Simulation summary

Formula & Space group & Case & Theory & Result & measured \\
\hline
orthorhombic AcMnO$_{2}$S & Cmcm, orthorhombic & - & r2SCAN+SOC & magnetic anisotropy constant 1.04 MJ/m³; magnetic anisotropy energy 0.60 meV per magnetic atom & - \\
Ca4SeSF4 & Cmmm & - & PET-MAD-S 1.6+D3(BJ) (machine-learned potential) & transverse speed of sound in a polycrystal 2.934 km/s; elastic Debye temperature 380.7 K & - \\
rhombohedral Sr$_{3}$La$_{3}$MgTe$_{8}$ & R$\bar{3}$m, rhombohedral & - & r2SCAN+rVV10 & bulk modulus 41 GPa & - \\
Rh2MnAl & Fm-3m & - & DFT (r2SCAN) & log moment slope with log volume 0.41; hydrostatic bulk modulus 197 GPa & - \\
zinc-blende cadmium selenide & - & - & PET-MAD-S 1.6+D3(BJ) (machine-learned potential) & volume 28 Å³/atom & CdSe (P63mc): volume = 28.05 Å³/atom (diffraction) \\
Ca2Cu5Zn5 & Pmmm & - & DFT (r2SCAN) & permittivity at 633 nm (ε1) -16; permittivity at 633 nm (ε2) 6.5 & - \\
monoclinic Tl$_{4}$InBr$_{7}$ & C2/m, monoclinic & - & r2SCAN+rVV10 & electrons per atom (filled shells, Tl 6s) 2.0; band centre from the valence band top (filled shells, Tl 6s) -3.48 eV; electrons per atom (filled shells, Tl 6p) 0.8; electrons per atom (filled shells, In 5s) 0.9; band centre from the valence band top (filled shells, In 5s) -6.20 eV; electrons per atom (filled shells, In 5p) 1.5 & - \\
α-niobium subcarbide & Pnma, orthorhombic & - & DFT (r2SCAN) & unscreened plasma energy of free electrons 2.29 eV; least unscreened plasma energy over polarisations 2.12 eV; lowest plasmon 20.95 eV; sunlight absorbed by an opaque piece 44 %; daylight through a 10 nm film 20 %; width of hyperbolic range 0.00 eV & - \\
ScFeGa & Imma & - & DFT (r2SCAN) & field gradient Vzz (Ga) 6.57 ×10²¹ V/m²; field gradient's asymmetry (Ga) 0.42; quadrupole coupling size (Ga) 27.2 MHz; highest NQR line (Ga) 14.0 MHz & - \\
Al substituting for Ge or Si at the Ge/Si(110) heterointerface & - & 1.59×10¹⁴ cm⁻² & DFT (r2SCAN) & segregation energy (from the interior of Si) -0.58 eV; segregation energy (from the interior of Ge) 0.06 eV; partition energy (inside Ge less inside Si) -0.65 eV & - \\
tetragonal Na$_{2}$SrLaF$_{8}$ & I$\bar{4}$m2, tetragonal & - & DFT (r2SCAN) & field gradient Vzz (Sr) -1.11 ×10²¹ V/m²; field gradient's asymmetry (Sr) 0.00; quadrupole coupling size (Sr) 8.19 MHz; highest NQR line (Sr) 1.36 MHz; field gradient Vzz (La) -1.82 ×10²¹ V/m²; field gradient's asymmetry (La) 0.00 & - \\
orthorhombic Cd$_{2}$O(CO$_{3}$) & Pnma, orthorhombic & - & DFT (r2SCAN) & energy of formation -1.4 eV/atom & - \\